First-principles data

tetragonal Ti2RuAl in P4/mmm
functional: r2SCAN meta-GGA
C13: 141.0 GPa
C33: 192.6 GPa
C44: 83.89 GPa
Poisson's ratio (Voigt–Reuss–Hill average): 0.334
polycrystalline longitudinal sound velocity: 6.304 km/s
transverse elastic wave velocity in the polycrystal: 3.144 km/s

BaSe2 in I4/mcm
functional: r²SCAN+rVV10
formation energy: -1.63 eV per atom

trigonal Sr2H3Cl in P-3m1
functional: r²SCAN+rVV10
ρ_calc: 3.55 g/cc
energy relative to the most stable decomposition products: 17 meV per atom
cohesive energy: 3.31 eV per atom

phosphorus-doped ZnTe containing 10 mol% CdTe, with a dopant concentration of 10^19.12 cm⁻³, after growth in 10^0 bar of hydrogen at 1000 °C and anion share 0.33 followed by annealing at 400 °C
functional: HSE (33% exact exchange) with PBEsol spin-orbit shift
acceptor depth: 0.0452 eV

tetragonal BaCu2Se2 in I4/mmm
functional: DFT-LDA
formation energy: -0.89 eV per atom

monoclinic CaBrCl (calcium bromide chloride) in P2/m
functional: DFT (PBE)
magnetization M: 0.00 Bohr magnetons per atom

triclinic FeO(OH) (iron oxyhydroxide) in P1
functional: r2SCAN meta-GGA
ρ_calc: 4.03 g/cc
energy relative to the most stable decomposition products: 62 meV per atom
cohesive energy: 4.55 eV per atom
expt.: FeO(OH) (goethite, Pnma): density 4.3 g/cm³ (specific gravity)

tetragonal MgOs in P4/nmm
functional: DFT (PBE)
ρ_calc: 10.45 g/cc
energy relative to the most stable decomposition products: 123 meV per atom
cohesive energy: 4.90 eV per atom
DOS at the Fermi level: 0.55 per eV per atom

cubic Laves phase HfNi2
functional: DFT-LDA
bulk modulus K: 215 GPa

orthorhombic GeS (germanium monosulfide) in Cmcm
functional: r2SCAN meta-GGA
high-frequency dielectric constant: 19.21
expt.: GeS (Pnma): electronic permittivity 14.8 (along c)

cubic NaSbF6 (sodium hexafluoroantimonate) in Fm-3m
functional: DFT (PBEsol)
remark: without LO-TO splitting
highest phonon wavenumber at q = 0 (without LO–TO splitting): 628 cm⁻¹

monoclinic NaHSe (sodium hydrogen selenide) in P21/m
functional: r2SCAN meta-GGA
ρ_calc: 2.95 g/cc
energy relative to the most stable decomposition products: -43 meV per atom
cohesive energy: 2.69 eV per atom

tetragonal AgAuBr4 in I4/mcm
functional: r²SCAN+rVV10
lowest optical phonon frequency: 18 cm⁻¹
highest Γ-point phonon frequency including LO–TO splitting: 233 cm⁻¹
frequency of Ag vibrating in phase with its periodic images: 48 cm⁻¹

MoSi2-type FeAl2 in I4/mmm
functional: DFT (PBE)
rigidity modulus: 113 GPa
elastic modulus (E): 271 GPa

orthorhombic ThNTe2 in Cmcm
functional: rev-vdW-DF2
magnetization M: 0.00 Bohr magnetons per atom

tetragonal Bi2O2Se (bismuth oxyselenide) in I4/mmm
functional: DFT (PBE)
calculated Eg (direct): 1.31 eV

rhombohedral Mg4V4B6O5 in R-3m
functional: DFT (PBE)
bulk modulus K: 207 GPa

hexagonal LaNiSbH2 in P63/mmc
functional: r2SCAN meta-GGA
frequency of the highest optical mode at q = 0 neglecting LO–TO splitting: 1453 cm⁻¹
lowest optical phonon frequency: 90 cm⁻¹
frequency of H vibrating in phase with its periodic images: 1007 cm⁻¹

hexagonal YbIr3B2 in P6/mmm
functional: DFT (PBE)
mean atomic volume: 13.5 Å³/atom

tetragonal LiVPO4 in P4122
functional: a learned potential, at 300 K with vibrations, on a structure that the potential relaxed and DFT didn't
vibrationally corrected equilibrium volume at 300 K (machine learning interatomic potential): 9.29 Å³/atom

monoclinic ordered Zr0.5Ti0.5S2 in P2/m
functional: r2SCAN meta-GGA
high-frequency dielectric constant: 11.03

SrCa8P in P-3m1
functional: r2SCAN meta-GGA
formation energy: -0.29 eV per atom

tetragonal Cs2PdI4 in P4/mmm
functional: an independent-particle absorption spectrum (r²SCAN+rVV10, shifted to HSE06's gap)
birefringence at a wavelength of 589 nm: 0.419
RI at 589 nm: 2.04
calculated energy of the absorption threshold above the fundamental gap: 0.85 eV

cubic NbCo2Zn in Fm-3m
functional: r²SCAN+rVV10
ρ_calc: 8.91 g/cc
energy relative to the most stable decomposition products: -64 meV per atom
cohesive energy: 4.79 eV per atom
DOS at the Fermi level: 0.29 per eV per atom

trigonal AlWCN in P3m1
functional: optB86b-vdW
mean atomic volume: 11.9 Å³/atom

cubic Fe2AlSi in Fm-3m
functional: r2SCAN meta-GGA
calculated energy gap: 0.00 eV

Cr3CoB2 in Fmm2
functional: r2SCAN meta-GGA
ρ_calc: 7.26 g/cc
energy relative to the most stable decomposition products: 94 meV per atom
cohesive energy: 4.78 eV per atom
DOS at the Fermi level: 0.49 per eV per atom

wurtzite BeO in P63mc
functional: DFT (PBEsol)
hole conductivity effective mass (directional harmonic mean): 1.044 m_0
Hill-averaged shear modulus GH: 155.8 GPa
polycrystalline Young's modulus (Hill): 378.1 GPa
C11: 440.8 GPa
C12: 127.2 GPa
expt.: shear modulus 168 GPa (isotropic average of measured elastic constants), Young's modulus 350 GPa (ceramic, 99.5% pure), C11 470 GPa (bromellite), C12 125 GPa (from X-ray data)

δ-aluminum oxyhydroxide in Pmn21
functional: HSE06 hybrid DFT
calculated energy gap: 7.88 eV

alpha-bismuth tetratitanate
functional: HSE06 hybrid DFT
calculated energy gap: 3.65 eV
expt.: optical gap 3.24 eV (monoclinic, powder, UV-Vis diffuse reflectance)

monoclinic TaO2(OH)·H2O in Pc
functional: r²SCAN+rVV10
calculated Eg (direct): 3.12 eV

YTiO3F in C2/m
functional: r2SCAN meta-GGA
ρ_calc: 4.16 g/cc
energy relative to the most stable decomposition products: 38 meV per atom
cohesive energy: 6.78 eV per atom